Computed values

compound	symmetry	system	theory	theoretical band-gap energy [eV]	expt.
C$_{10}$H$_{8}$Br$_{2}$Fe	No. 4	at a pressure of 1 GPa	HSE12s	5.45	-
Ti$_{3}$Zr$_{3}$Ge$_{2}$Si	No. 189	(10-10) surface, slab thickness = 12.1 Å	HSE06	0.00	-
TcCs$_{3}$H$_{8}$	No. 121	-	HSE06	3.17	-
AlFe₂MnY₄O₁₂	P2₁/c	-	HSE06	2.79	-
PtPd$_{6}$Mg$_{2}$	No. 136	-	r2SCAN	0.00	-
AuPdMg$_{3}$	No. 63	-	r2SCAN	0.00	-
V$_{4}$SiC$_{3}$	No. 194	-	r2SCAN	0.00	-
Rb$_{4}$OCl	No. 15	-	r2SCAN+rVV10	0.00	-
PtRb$_{2}$C$_{2}$	No. 164	-	r2SCAN	1.21	-
zinc telluride	No. 181	-	DD-r2SCANH	1.38	ZnTe (zincblende, F-43m): band gap 2.28 eV (300 K)
Zn$_{2}$PbK$_{2}$S$_{4}$	No. 12	-	HSE06	2.26	-
silicon tetrachloride	No. 217	at a pressure of 1 GPa	HSE06+D3	7.20	-
BiSc3O6	R-3	-	HSE06	4.08	-
Bi$_{2}$Mg$_{2}$Ca	No. 164	-	HSE06+D3	1.13	-
HgAgPS$_{4}$	No. 82	-	HSE06	2.48	HgAgPS4 (Pc): band gap 2.63 eV (optical band gap)
C$_{2}$H$_{6}$N$_{2}$O	No. 19	-	HSE06	6.07	-
NpHCl5	C2/c	-	HSE06	3.10	-
HfPtNiZn	F-43m	-	WC	0.00	-
palladium(II) disulfate	No. 14	-	r2SCAN	1.23	-
TiLa$_{2}$CaO$_{6}$	No. 14	-	r2SCAN	3.70	-
ordered Ga$_{0.5}$In$_{0.5}$P$_{0.5}$As$_{0.5}$	No. 17	-	HSE06	1.21	-
C$_{16}$H$_{30}$Al$_{2}$N$_{2}$O$_{2}$	No. 2	-	r2SCAN+rVV10	2.80	-
BiBa$_{3}$As$_{4}$	No. 71	+2.25% axial strain along [001] at fixed cross-section	PBEsol	0.00	-
CuLaAsO	No. 129	-	r2SCAN	0.00	-
CuAu-type In$_{0.5}$Ga$_{0.5}$P	-	-	HSE06	1.82	In0.5Ga0.5P (alloy, F-43m): band gap 1.98 eV
ordered Ta$_{1.5}$Nb$_{0.5}$Mo	No. 123	(110) surface, slab thickness = 9.1 Å	HSE06	0.00	-
AlAg$_{2}$Zn$_{2}$	No. 139	-	r2SCAN+SOC	0.00	-
Cu$_{2}$CdSiSeS$_{3}$	No. 31	randomly substituted solid solution	HSE06	2.13	-
Hf8CoPd3	P4/mmm	-	PBEsol+DMFT	0.00	-
Rb2YInCl6	P21/c	-	r2SCAN+rVV10	3.69	-
Ir$_{2}$Fe	No. 164	-	HSE06	0.00	-
strontium tantalum oxynitride	No. 20	-	HSE06	2.10	SrTaO2N (tetragonal perovskite, I4/mcm): band gap 2.1 eV (powder, diffuse reflectance)